r²SCAN+rVV10 run on rubidium potassium hafnium sulfide RbKHfS3 in C2/c finished: shortest Hf–S distance = 2.37 angstrom, shortest K–S distance = 2.98 angstrom, shortest Rb–S distance = 3.44 angstrom
DFT-LDA run on intermetallic Ta4FeZn (101) in P4/mcc, thickness t = 5.8 Å (remark: doubtful: it includes the strain energy of another functional's geometry) finished: specific surface energy = 3.12 J/m2
r2SCAN meta-GGA run on Au5ZnAl2 in C2/c finished: V_zz(Zn) = -7.97 ×10²¹ V/m², EFG asymmetry parameter η at the Zn site = 0.65, unsigned quadrupole coupling constant (QCC) of Zn = 23.5 MHz, highest Zn NQR frequency = 6.60 MHz, V_zz(Al) = 1.22 ×10²¹ V/m², EFG asymmetry parameter η at the Al site = 0.97
r2SCAN meta-GGA run on dimolybdenum carbide (Mo2C) in Pnnm (remark: metallic, and in good metals electrons carry most of the heat) finished: electronic heat conductivity λ_e at room temperature by the Wiedemann–Franz–Lorenz law = 33 W m-1 K-1, ratio of bulk modulus to shear modulus = 1.95, longitudinal sound velocity v_L = 7.54 km s⁻¹, transverse sound velocity = 4.16 km s⁻¹, Debye-averaged speed of sound = 4.64 km s⁻¹, Debye temp. = 597 K, theoretical minimum κ_L = 1.6 W m-1 K-1 [expt.: Mo2C (Pbcn): longitudinal speed of sound 6.906 km/s (polycrystal, ultrasonic pulse-echo), transverse speed of sound 3.905 km/s (polycrystal, ultrasonic pulse-echo), mean speed of sound 4.343 km/s (polycrystal, ultrasonic pulse-echo); MoC0.5 (alloy, β): Debye temperature 492 K (calorimetric, computed per mole of metal atoms only, low-temperature specific heat)]
HSE06 hybrid DFT run on intermetallic Ni2AgCuAl6 in P3m1, neutral Al_Ni (site 1 of 2), 40 atoms/cell finished: density of states within about 0.4 eV of the Fermi energy = 0.202 states/eV per atom
r2SCAN meta-GGA run on strontium scandium rhodium oxide Sr3ScRhO6 in R-3c finished: elastic tensor component C11 = 209 GPa, elastic tensor component C12 = 80.8 GPa, elastic tensor component C13 = 66.7 GPa, elastic tensor component C33 = 277 GPa, elastic tensor component C44 = 66.4 GPa, elastic tensor component C14 = 10.6 GPa
AM05 run on intermetallic La2PtAl in R3m, Sn_Al, 1 out of 8 (remark: doubtful: it includes the strain energy of another functional's geometry) finished: substitutional energy = -0.32 eV
r2SCAN meta-GGA run on calcium thiosilicate (Ca2SiS4) in Ama2 finished: E_hull = 38 meV per atom, cohesion energy = 4.68 eV per atom, crystal density = 2.47 g/cc